Computed values

Q: What does DFT-LDA give for SnGeSeTe (Pm) (biaxial ε<sub>∥</sub> = -3%, (001) plane) (remark: doubtful: this method may have relaxed the cell to another structure than the given one)?
A: The atomic volume is 25.7 Å³ per atom.

Q: What does DFT (PBEsol) give for the yttrium scandium zirconium phosphide Y<sub>2</sub>ScZrP<sub>4</sub> (P2/m)?
A: The atomic volume is 19.8 Å³ per atom.

Task: estimate the r2SCAN meta-GGA result for TiLaAsO<sub>2</sub> (Cmcm).
Answer: atomic volume 15.9 Å³ per atom

Q: What does HSE06 hybrid DFT give for the La-Cd-In compound La<sub>6</sub>Cd<sub>3</sub>In (Pmm2)?
A: The atomic volume is 32.3 Å³ per atom.

Q: What does r²SCAN+rVV10 give for Bi24NbSb7S48 (P1)?
A: The atomic volume is 25.9 Å³ per atom.

Q: What does r2SCAN meta-GGA give for RbBaN<sub>3</sub>H<sub>6</sub> (C2/c)?
A: The atomic volume is 13.7 Å³ per atom.

Task: estimate the r2SCAN meta-GGA result for the francium yttrium telluride FrYTe<sub>2</sub> (P6<sub>3</sub>/mmc).
Answer: atomic volume 40.7 Å³ per atom

Task: estimate the PET-MAD-S 1.6 (machine-learned potential) result for Ti5Cu (Cmmm).
Answer: atomic volume 16.1 Å³ per atom

Q: What does DFT (PBEsol) give for NaAl2S3I (Cm)?
A: The atomic volume is 26.2 Å³ per atom.

Q: What does EAM (force field) give for the Pd-Al compound Pd<sub>5</sub>Al<sub>3</sub> (Cmmm) (remark: doubtful: it relaxed to a cell whose proportions differ from the given one's by over 8%)?
A: The atomic volume is 15.4 Å³ per atom.

Q: What does r²SCAN+rVV10 give for PuH<sub>2</sub>Br<sub>6</sub> (C2/c)?
A: The atomic volume is 28.8 Å³ per atom.

Q: What does r2SCAN meta-GGA give for the rubidium mercury oxide RbHgO (I4/mmm)?
A: The atomic volume is 27.6 Å³ per atom.

Task: estimate the AM05+SOC result for C (Fd-3m).
Answer: atomic volume 5.6 Å³ per atom
Experimentally, it has a volume of 5.67 Å³/atom (303 K, diffraction).

Task: estimate the DFT (PBEsol) result for SnGeAs2 (I-42d).
Answer: atomic volume 23.9 Å³ per atom

Q: What does r2SCAN meta-GGA give for pyrochlore Sn<sub>2</sub>Bi<sub>2</sub>O<sub>7</sub> (Fd-3m) (+2% uniaxial strain parallel to [110])?
A: The atomic volume is 13.8 Å³ per atom.

Q: What does r²SCAN+rVV10 give for the Sr-In-Bi compound Sr<sub>2</sub>In<sub>3</sub>Bi<sub>2</sub> (C2/m)?
A: The atomic volume is 31.7 Å³ per atom.

Q: What does SCAN give for Cd<sub>4</sub>AsPAt<sub>2</sub> (I-4)?
A: The atomic volume is 33.7 Å³ per atom.

Task: estimate the PET-OMat-S (machine-learned potential) result for the platinum nickel silicide PtNi<sub>2</sub>Si<sub>3</sub> (P4/mmm).
Answer: atomic volume 12.4 Å³ per atom

Q: What does HSE06+D3 give for the silver gold chloride AgAuCl<sub>4</sub> (C2/m) (+4.5% uniaxial strain parallel to [001])?
A: The atomic volume is 28.4 Å³ per atom.
In experiments on unstrained AgAuCl4 (C2/c), the volume is 24.88 Å³/atom (diffraction).

Q: What does HSE06 hybrid DFT give for Ba2LaTaO6 (R-3) (+0.8% uniaxial strain along [1-100])?
A: The atomic volume is 16.1 Å³ per atom.

Task: estimate the r2SCAN meta-GGA result for orthorhombic SnPd<sub>2</sub>.
Answer: atomic volume 16.8 Å³ per atom

Q: What does HSE06 hybrid DFT give for the calcium gallium oxide Ca<sub>3</sub>Ga<sub>4</sub>O<sub>9</sub> (P-1)?
A: The atomic volume is 13.9 Å³ per atom.
When Ca3Ga4O9 (Cmm2) is measured, the volume is 13.39 Å³/atom (diffraction).

Task: estimate the r2SCAN meta-GGA result for a random alloy of Ta<sub>x</sub>Y<sub>1−x</sub>B<sub>2</sub> (x = 0.25) (P6/mmm).
Answer: atomic volume 11.2 Å³ per atom

Q: What does r²SCAN+rVV10 give for VPd2Al (Fm-3m) (remark: not the ground state)?
A: The atomic volume is 14.5 Å³ per atom.